{"compound": "La3Au3SbP2H3", "space_group": "R3", "method": "r2SCAN", "harmonic mean of the directional hole effective masses [m_e]": 0.248}
{"compound": "Rb4CeNp3S8", "space_group": "R-3m", "method": "r2SCAN+rVV10", "energy above the hull (EAH) [meV atom⁻¹]": 0.0, "atomisation energy per atom [eV/atom]": 4.92, "mass per unit volume [g/cm³]": 5.21, "formation enthalpy with spin-orbit coupling [eV/atom]": -1.911}
{"compound": "Ge2SiS4(010) surface", "space_group": "P21/c", "system": "terminated by S over 2 S, from the bulk band edges", "method": "r2SCAN+rVV10", "surface ionisation energy [eV]": 6.16}
{"compound": "K2MnI2Cl2", "space_group": "C2/m", "method": "r2SCAN+U+rVV10", "V/N [Å^3/atom]": 32.7}
{"compound": "MnTaTe4", "space_group": "P-3m1", "method": "r2SCAN+rVV10", "real part of the dielectric function at 633 nm": 3.0, "ε2 at 633 nm": 9.5}
{"compound": "BaNbO3", "space_group": "P63/mmc", "system": "n-type carriers", "method": "HSE06 with spin–orbit coupling", "maximum PF/τ at 300 K [×10¹⁰ W/(m K² s)]": 8.3, "maximum PF/τ at 600 K [×10¹⁰ W/(m K² s)]": 22, "maximum PF/τ at 900 K [×10¹⁰ W/(m K² s)]": 39}
{"compound": "SbS", "space_group": "P-3m1", "method": "LDA", "V/N [Å^3/atom]": 23.8}
{"compound": "Sc2Zn2O5", "space_group": "R3m", "system": "neutral Zn-on-Sc antisite (5-fold site), 36-atom cell", "method": "r2SCAN", "average outward movement of the atoms coordinating the defect site [angstrom]": 0.002, "max. displacement of host atoms [angstrom]": 0.065}
{"compound": "K2PbHfTe4", "space_group": "P2/m", "system": "at 1.5 GPa", "method": "HSE06", "theoretical bandgap energy [eV]": 0.79}
{"compound": "orthorhombic perovskite NdCuO3(001) surface", "method": "r2SCAN", "surface energy σ [J/m²]": 1.44}
{"compound": "K3Cr(CO3)(PO4)", "space_group": "P21/m", "method": "r2SCAN+U", "V/N [Å^3/atom]": 14.2}
{"compound": "CuGa3Sb2Se2", "space_group": "P-4m2", "method": "PET-OMat-S (machine-learned potential)", "wavenumber of the lowest-lying optical phonon at the Brillouin zone centre (negative if imaginary) [1/cm]": 43.67}
{"compound": "Hg2B", "space_group": "P-3m1", "method": "PBEsol", "wavenumber of the lowest-lying optical phonon at the Brillouin zone centre (negative if imaginary) [1/cm]": -101.6}
{"compound": "rock-salt TmP(100) surface", "method": "r2SCAN", "surface energy σ [J/m²]": 0.87}
{"compound": "Sr3As2", "space_group": "P-3m1", "method": "PET-MAD-S 1.6 (machine-learned potential)", "remark": "doubtful: it relaxed to a cell whose proportions differ from the given one's by over 8%", "wavenumber of the lowest-lying optical phonon at the Brillouin zone centre (negative if imaginary) [1/cm]": 84.62}
{"compound": "Mn3Fe", "space_group": "Immm", "method": "r2SCAN", "V/N [Å^3/atom]": 12.6}
{"compound": "YZrO3", "space_group": "C2", "method": "r2SCAN shifted to the HSE06 gap", "refractive index n along [010] at λ = 589 nm": 2.42, "refractive index for 589 nm light polarised at an angle of 14° to the a-axis": 2.61, "refractive index n for 589 nm light polarised at 58° to the c axis": 3.02}
{"compound": "BaGeSiS4", "space_group": "P21/m", "system": "at 300 K", "method": "r2SCAN+rVV10", "50% thermal conductivity accumulation frequency [1/cm]": 33, "90% thermal conductivity accumulation frequency [1/cm]": 109}
{"compound": "YZrN", "space_group": "P-6m2", "method": "r2SCAN", "a* minus b* in the CIE L*a*b* colour space": -3.1}
{"compound": "Ca3Fe2Ge7", "space_group": "Cmmm", "method": "r2SCAN", "Fe-site Vzz [×10²¹ V/m²]": 2.38, "ηQ(Fe)": 0.53}
{"compound": "Bi2Se3", "space_group": "P21/m", "method": "r2SCAN+rVV10", "V/N [Å^3/atom]": 30.8, "lab value": "Bi2Se3 (R-3m): volume = 28.38 Å³/atom (diffraction)"}
{"compound": "YScV2O8", "space_group": "I-4m2", "method": "r2SCAN", "average phonon frequency of the Y atoms [1/cm]": 194, "average phonon frequency of the Sc atoms [1/cm]": 213, "average phonon frequency of the V atoms [1/cm]": 429, "average phonon frequency of the O atoms [1/cm]": 431}
{"compound": "Ni(001) on Ca-ended CaZrO3(010) (orthorhombic perovskite structure)", "method": "r2SCAN+rVV10 with HSE06 band edges", "n-type SBH [eV]": 2.24}
{"compound": "YbZrSi2O7", "space_group": "C2", "method": "r2SCAN shifted to the HSE06 gap with spin–orbit coupling", "theoretical absorption onset relative to the band gap [eV]": 0.02, "photon energy at which the direct absorption coefficient reaches 10 μm⁻¹ [eV]": 1.89, "589 nm absorption coefficient due to k-conserving transitions [per μm]": 34, "ideal solar cell efficiency for a 0.5 μm thick absorber with direct absorption only [%]": 26.4}
{"compound": "Rb3La2PaS6", "space_group": "C2/m", "method": "r2SCAN+rVV10", "V/N [Å^3/atom]": 29.4}
{"compound": "Ca2Zn4Al3", "space_group": "Cmce", "method": "r2SCAN", "Ca-3d N(EF) per eV per Ca atom": 0.43, "Zn-3d N(EF) per eV per Zn atom": 0.012, "Al-3p N(EF) per eV per Al atom": 0.40}
{"compound": "MgTaAu6", "space_group": "P4/mmm", "method": "BLYP", "E_form [eV/atom]": -0.11}
{"compound": "LuInSe2", "space_group": "R3m", "method": "HISS", "wavenumber of the lowest-lying optical phonon at the Brillouin zone centre (negative if imaginary) [1/cm]": 38.13}
{"compound": "MnSO4·5H2O", "space_group": "P-1", "method": "r2SCAN+U+rVV10", "effective hole mass parallel to b [m_e]": 3.5}
{"compound": "Sc2CoZn3", "space_group": "R-3m", "method": "r2SCAN", "mean Bader charge on scandium atoms [e]": 1.46, "mean Bader charge on cobalt atoms [e]": -0.89, "mean Bader charge on zinc atoms [e]": -0.68}
{"compound": "M'-type YTaO4", "method": "SevenNet-0+D3(BJ) (machine-learned potential)", "V/N [Å^3/atom]": 12.4, "lab value": "volume = 12.25 Å³/atom (diffraction)"}
{"compound": "Ca2La3Pd4", "space_group": "P21/c", "method": "r2SCAN", "theoretical bandgap energy [eV]": 0.00}